{"formula": "LiBaI3", "sg": "Pm-3m", "xc": "DFT-r2SCAN", "density [g/cm³]": 4.82, "energy above competing phases [meV/atom]": 155, "cohesive energy [eV/atom]": 3.13}
{"formula": "Zr3Nb4Zn", "sg": "P4/mmm", "xc": "anisotropic Eliashberg theory in PBEsol", "superconducting temperature by anisotropic Eliashberg theory [K]": 8.4}
{"formula": "Li5Mn3Sb4", "sg": "I-42m", "xc": "DFT-r2SCAN", "density [g/cm³]": 4.19, "energy above competing phases [meV/atom]": 43, "cohesive energy [eV/atom]": 2.81, "states at Fermi level [per eV per atom]": 0.20}
{"formula": "1T-SnSSe", "case": "atomically thin sheet, 3 ML", "xc": "PET-OMat-S+D3(BJ) (machine-learned potential)", "cleavage energy [J/m2]": 0.36}
{"formula": "cubic GaP", "xc": "PET-OMAD-S (machine-learned potential)", "volume [Å³/atom]": 20.1, "measured": "volume 20.24 Å³/atom (diffraction)"}
{"formula": "Cu2Mg2Se2S", "sg": "P-3m1", "case": "spin-paired calculation", "xc": "HSEsol", "volume [Å³/atom]": 17.5}
{"formula": "Tl2MnO4", "sg": "C2/m", "case": "double counting: following, kelvin: 600", "xc": "PBEsol+DMFT at 600 K, paramagnetic", "gap of the paramagnet by DMFT [eV]": 0.0, "mass enhancement by DMFT": 2.2, "electronic heat capacity coefficient γ by DMFT, per formula unit [mJ/(mol K²)]": 38.1, "paramagnet's largest lasting local moment along one axis by DMFT [μB]": 1.0, "largest instantaneous local moment along one axis by DMFT [μB]": 1.96}
{"formula": "LiAlS2", "sg": "I-42d", "xc": "r2SCAN, harmonic", "lowest optical phonon at Γ (negative if imaginary) by r2SCAN [cm⁻¹]": 139, "highest phonon at Γ without the LO shift by r2SCAN [cm⁻¹]": 441, "lowest phonon among the waves that double the cell (negative if imaginary) by r2SCAN [cm⁻¹]": 78, "most imaginary phonon (negative, or 0 if there is none) by r2SCAN [cm⁻¹]": 0, "top of the phonon spectrum by r2SCAN [cm⁻¹]": 523, "mean phonon frequency by r2SCAN [cm⁻¹]": 292}
{"formula": "Na2UTe2O10", "sg": "C2/m", "xc": "DFT-r2SCAN", "density [g/cm³]": 5.55, "energy above competing phases [meV/atom]": 28, "cohesive energy [eV/atom]": 4.57}
{"formula": "Rb2GeF6", "sg": "P-3m1", "case": "gap: HSE06, wavelength: 589, thickness: 500", "xc": "r2SCAN with independent particles and HSE06's gap", "electronic permittivity by independent particles": 2.07}
{"formula": "CsSbTeO6", "sg": "Imma", "xc": "DFT-r2SCAN", "shear modulus [GPa]": 90, "Young's modulus [GPa]": 220}
{"formula": "YZr2N3", "sg": "I4/mmm", "xc": "DFT-r2SCAN", "energy of formation [eV/atom]": -1.92}